Formula	Symmetry	System	Functional	Result	measured
trigonal Pb5MgSe3Te3	P3m1	biaxially strained by -1.5% in the (11-20) plane	HSE06	a 4.362 Å; unit-cell parameter c 21.41 Å; mass per unit volume 7.796 g/cm3; average nearest-neighbor distance 3.028 Å; shortest Pb–X distance (X in the first shell) 3.035 Å; longest Pb–neighbour distance in the first coordination sphere 3.218 Å	-
C15 YIr2	Fd-3m	-	PBE	a 7.580 Å	a = 7.524 Å (diffraction)
trigonal MgCdSSe	P3m1	-	HSE06	a 4.194 Å; unit-cell parameter c 20.40 Å	-
CdI2-type stannic selenide	-	-	r2SCAN+rVV10	a 3.826 Å; unit-cell parameter c 6.233 Å; mass per unit volume 5.816 g/cm3; average nearest-neighbor distance 2.713 Å; avg. distance from Sn to its 6 NNs 2.713 Å	a = 3.808, c = 6.129 Å (powder X-ray diffraction), density 6.01 g/cm³ (trigonal)